Computed values

With PBEsol, we obtain for Br1 K1 O3 [R3m, rhombohedral] a compression modulus of 20 GPa. As measured, it has a bulk modulus of 18.8 GPa (powder, high-pressure X-ray diffraction).
Calculations on Hf1 N3 Zr2 [P-3m1, trigonal] with MACE-MPA-0 (machine-learned potential) yield a compression modulus of 259 GPa.
With PBEsol, we obtain for Ga1 Ni2 Ta1 [Fm-3m, cubic] a compression modulus of 215 GPa.
With PET-OMAD-S (machine-learned potential), we obtain for Al1 As2 B1 [P-4m2, tetragonal] a compression modulus of 91 GPa.
Calculations on CsCl-type CaPd [Pm-3m] with PBE yield a compression modulus of 55 GPa.
With PBEsol, we obtain for AgNi2Sn [Fm-3m] a compression modulus of 158 GPa.
Calculations on CaAlSiN3 (CASN) [P2_1, monoclinic] with r2SCAN yield a compression modulus of 182 GPa.
Calculations on F2 Hg1 Tl1 [P-1, triclinic] with r2SCAN+rVV10 yield a compression modulus of 31 GPa.
Calculations on Al3 As2 P1 [P3m1, trigonal] with PBEsol yield a compression modulus of 77 GPa.
Calculations on Fe1 Pt1 Sn2 Ta2 [P-4m2, tetragonal] with r2SCAN yield a compression modulus of 181 GPa.
With PBEsol, we obtain for Al2 N3 Sc1 [I-4m2, tetragonal] a compression modulus of 179 GPa.
Calculations on Ag3 Br4 Rb1 [Pm-3m, cubic] with PBEsol yield a compression modulus of 35 GPa.
Calculations on LaRuSn2 [Cmcm] with PBE yield a compression modulus of 85 GPa.
Calculations on rock-salt TaC [Fm-3m] with PET-OMAD-S (machine-learned potential) yield a compression modulus of 307 GPa. As measured, it has a bulk modulus of 330 GPa (298 K, isothermal).
With AM05, we obtain for CsBr [Pm-3m] (on the lattice of CsCl) a compression modulus of 26 GPa. Measurements on unstrained CsBr (cubic, Pm-3m) find a bulk modulus of 16 GPa (293 K, polycrystal average from single-crystal data).
Calculations on Cs3 H4 K1 [Pm-3m, cubic] with PBEsol yield a compression modulus of 11 GPa.